{"formula": "Y5CuGa4(101) slab", "sg": "P4/mmm", "case": "10.2 Å thick layer", "xc": "r2SCAN+SOC", "density of states N(E) averaged over approximately EF ± 0.2 eV [states/eV per atom]": 0.782}
{"formula": "GaPO4", "sg": "C2221", "xc": "r2SCAN", "volume per atom [Å^3/atom]": 14.0, "observed": "volume = 13.89 Å³/atom (diffraction)"}
{"formula": "Ba3Sc4O9", "sg": "R-3m", "xc": "r2SCAN", "shear modulus of elasticity [GPa]": 68, "elastic modulus (E) [GPa]": 174}
{"formula": "TaMoO5", "sg": "Pmma", "xc": "PBEsol+DMFT", "largest local d moment surviving at long times in the paramagnet [μ_B]": 0.286, "maximum short-time (τ = 0) d-shell moment [μ_B]": 1.619, "quasiparticle mass enhancement factor m*/mb": 1.256}
{"formula": "LaTaN2O", "sg": "Fmm2", "case": "point defect Si_{N} (6-fold site), 1-in-16 replacement", "xc": "HSE06", "remark": "doubtful: it includes the strain energy of another functional's geometry", "substitutional energy [eV]": 6.47}
{"formula": "Sc3HfAg4", "sg": "I4/mmm", "case": "I4/mmm ordering, 42% unlike pairs", "xc": "AM05", "remark": "doubtful: it includes the strain energy of another functional's geometry", "configurational energy (P4/mmm ordering taken as zero) [meV per atom]": 3.379}
{"formula": "CdI2-type cobaltous bromide", "xc": "r2SCAN+U+rVV10", "energy above the convex hull [meV per atom]": 0.0, "crystallographic density Dx [g/cm^3]": 4.90, "observed": "density = 4.909 g/cm³ (hexagonal, 298 K)"}
{"formula": "FeGaAl", "sg": "I4mm", "case": "pressurized to 2 GPa", "xc": "r2SCAN+rVV10", "volume per atom [Å^3/atom]": 12.3}
{"formula": "KNiF2Cl2", "sg": "P4/mmm", "xc": "r2SCAN", "enthalpy of formation [eV per atom]": -1.71}
{"formula": "CoAl2(110) slab", "sg": "Fm-3m", "case": "NSP calculation", "xc": "PBEsol", "vacuum work function [eV]": 4.51}
{"formula": "HfZr3O8", "sg": "P1", "xc": "r2SCAN", "remark": "signs depend on the cell's orientation", "piezo coefficient d31 [pC/N]": 0.0, "piezo coefficient d32 [pC/N]": -0.1, "piezo coefficient d33 [pC/N]": -0.1, "piezo coefficient d34 [pC/N]": 3.5, "piezo coefficient d35 [pC/N]": 0.1, "piezo coefficient d36 [pC/N]": 0.2}
{"formula": "SrRh6Bi4", "sg": "P-6m2", "xc": "r2SCAN", "electric field gradient Vzz at Sr [×10²¹ V/m²]": -1.49, "quadrupole asymmetry parameter for strontium": 0.00, "magnitude of CQ(Sr) [MHz]": 11.0, "Sr NQR frequency ν_NQR (highest line) [MHz]": 1.83}
{"formula": "La8SbAs3Te4", "sg": "R-3m", "xc": "r2SCAN+rVV10", "shear modulus of elasticity [GPa]": 34.9, "elastic modulus (E) [GPa]": 88.6, "Poisson ratio (ν)": 0.27, "crystallographic density Dx [g/cm^3]": 6.34, "B [GPa]": 63.5, "elastic anisotropy index Aᵁ": 1.9}
{"formula": "Pb3Hg3SeTeS4", "sg": "Cm", "xc": "LDA", "remark": "doubtful: it includes the strain energy of another functional's geometry", "enthalpy of formation [eV per atom]": -0.36}
{"formula": "Y4AgIn3", "sg": "P4/mmm", "xc": "r2SCAN", "indium 5p occupation number per atom": 2.3, "In 5p-band center vs. EF (occupied states) [eV]": -2.10}
{"formula": "a-B35Si31C25O9 (density 2.072 g/cm³)", "xc": "r2SCAN+rVV10", "remark": "a learned potential made the glass", "elastic modulus (E) [GPa]": 129.193, "mean bond distance [angstrom]": 1.847, "energy of formation [eV per atom]": 0.000, "pressure (p) [GPa]": -4.673}
{"formula": "Na3ScF6", "sg": "P21/c", "case": "interstitial Sc", "xc": "r2SCAN with HSE06 band edges", "(0/1-) level relative to the valence band maximum [eV]": 8.82, "(0/1-) level's depth below the conduction band minimum [eV]": 0.51}
{"formula": "Ti5NiIr4", "sg": "P4/mmm", "xc": "r2SCAN", "titanium 3d occupation number per atom": 2.8, "Ti 3d-band center vs. EF (occupied states) [eV]": -2.79, "nickel 3d occupation number per atom": 8.8, "Ni 3d-band center vs. EF (occupied states) [eV]": -2.49, "iridium 5d occupation number per atom": 8.0, "Ir 5d-band center vs. EF (occupied states) [eV]": -3.72}
{"formula": "paraelectric barium aluminum oxide(10-10) slab", "case": "top layer Ba2O2, then Al2O, from the bulk band edges", "xc": "r2SCAN", "surface ionisation energy [eV]": 5.10}
{"formula": "YNi2Si2", "sg": "I4/mmm", "case": "-1% biaxial strain in the (110) plane", "xc": "r2SCAN", "lowest ω_opt(Γ) (< 0 if imaginary) [1/cm]": 133.0}
{"formula": "Ho(NO3)3", "sg": "P21/c", "xc": "r2SCAN+rVV10", "average electron effective mass [m_e]": 4.00}
{"formula": "Li2AgHgF6", "sg": "P1", "xc": "r2SCAN", "distance between the nearest lithium and fluorine atoms [angstrom]": 1.87, "distance between the nearest silver and fluorine atoms [angstrom]": 2.09, "distance between the nearest mercury and fluorine atoms [angstrom]": 2.28}
{"formula": "K3UF7", "sg": "I41/a", "xc": "r2SCAN+U", "avg. Bader charge (K) [e]": 0.90, "avg. Bader charge (U) [e]": 2.84, "avg. Bader charge (F) [e]": -0.79}
{"formula": "PrPt3B", "sg": "P4mm", "xc": "r2SCAN", "mean on-site force constant Φii of Pr [N/m]": 124, "mean on-site force constant Φii of Pt [N/m]": 166, "mean on-site force constant Φii of B [N/m]": 132}